Computed values

At the HSE06 level, LiCaH3 (Pm-3m) shows a calculated minimum direct band gap of 3.57 eV.

According to HSE06, Ba4O2TeSe (P4mm) has a calculated minimum direct band gap of 2.75 eV.

According to r²SCAN+D4, Bi2Ge2TeSe4 (P-3m1) has a calculated minimum direct band gap of 0.98 eV.

According to r2SCAN, melilite-type Sr2MgGe2O7 has a calculated minimum direct band gap of 4.48 eV.

According to HSE06, WSeCl3 (C2/m) has a calculated minimum direct band gap of 2.20 eV.

Experimentally, BaIF (P4/nmm) has a density of 5.45 g/cm³ (Eu-doped). According to HSE06+D3, matlockite-type barium fluoroiodide (P4/nmm) has a calculated minimum direct band gap of 4.81 eV, a ρ_calc of 5.67 g cm⁻³ and a decomposition energy (negative if stable) of -66 meV per atom.

According to HSE06, SrBi2F8 (strontium bismuth fluoride) (C2/m) has a calculated minimum direct band gap of 5.94 eV.

At the HSE06 level, yttrium scandate (R3c) shows a calculated minimum direct band gap of 6.27 eV.

According to r²SCAN+rVV10, Cs2CrPS5 (P2_1) has a calculated minimum direct band gap of 1.22 eV.

According to HSE06, LiCuI2 (lithium copper iodide) (P3m1) has a calculated minimum direct band gap of 3.25 eV.

According to optB86b-vdW, YOCl (R-3m) has a calculated minimum direct band gap of 4.72 eV.

According to HSE06, PtGeTe (Pca2_1) has a calculated minimum direct band gap of 0.81 eV.

In the lab, ZnIn2S4 (hexagonal, P63mc) shows a band gap of 2.5 eV (powder, 300 K, UV-Vis diffuse reflectance). At the HSE06 level, ZIS (R3m) shows a calculated minimum direct band gap of 1.08 eV.

Experiment gives SrH2 (distorted PbCl2 type, Pnma) a density of 3.27 g/cm³. At the HSE06 level, SrH2 (P63/mmc) shows a calculated minimum direct band gap of 3.98 eV, a ρ_calc of 3.58 g cm⁻³ and a decomposition energy (negative if stable) of 45 meV per atom.

At the r²SCAN+rVV10 level, Ba4AsNTe (I4mm) shows a calculated minimum direct band gap of 0.54 eV.

At the HSE06 level, RbNaHF (P4/nmm) shows a calculated minimum direct band gap of 4.94 eV.

According to HSE06, KTaSe3 (potassium tantalum selenide) (P2_1) has a calculated minimum direct band gap of 0.19 eV.

Measurements on SnS (orthorhombic layered, Pnma) find a smallest direct gap of 1.33 eV (single crystal, 300 K, spectroscopic ellipsometry). At the HSE06 level, tin(II) sulfide (Cmc2_1) shows a calculated minimum direct band gap of 0.49 eV.

According to r2SCAN, CuGaSi2As4 (Pmn2_1) has a calculated minimum direct band gap of 0.39 eV.

Measurements on MgSe (F-43m) find a band gap of 4.0 eV (zincblende). At the HSE06 level, zinc-blende magnesium selenide shows a calculated minimum direct band gap of 3.67 eV.

According to rev-vdW-DF2, calcium hydroxide bromide (P3m1) has a calculated minimum direct band gap of 4.19 eV.

According to r2SCAN, Zn2W3O8 (zinc tungsten oxide) (R3m) has a calculated minimum direct band gap of 1.48 eV.

According to r²SCAN+U+rVV10, Fe5O3Cl9 (Amm2) has a calculated minimum direct band gap of 1.56 eV.

At the HSE06 level, SnGe2O6 (P-31m) shows a calculated minimum direct band gap of 3.57 eV, a ρ_calc of 6.60 g cm⁻³ and a decomposition energy (negative if stable) of 22 meV per atom.

At the HSE06 level, Mg4TlSb2As (P4/mmm) shows a calculated minimum direct band gap of 1.55 eV.

At the PBE level, BaLa2ZnO5 (I4/mcm) shows a calculated minimum direct band gap of 3.43 eV.

At the HSE06 level, Cs2Ga2As2O7 (P-3m1) shows a calculated minimum direct band gap of 5.49 eV.

At the HSE06 level, Au2O(SeO3)2 (Pba2) shows a calculated minimum direct band gap of 2.59 eV and a calculated SOC-corrected band gap of 2.44 eV.

According to HSE06+D3, CsAgCl3 (cesium silver chloride) (I4/mmm) has a calculated minimum direct band gap of 0.35 eV and a ρ_calc of 4.16 g cm⁻³.

At the r2SCAN level, Pb(IO3)F (Pm) shows a calculated minimum direct band gap of 3.97 eV.

According to HSE06, Hg2P3Cl (C2/c) has a calculated minimum direct band gap of 2.31 eV.

In experiments on Cd0.5Ca0.5O (alloy, Fm-3m), the optical gap is 2.83 eV. At the HSE06 level, CaCdO2 (calcium cadmium oxide) (R-3m) shows a calculated minimum direct band gap of 3.92 eV.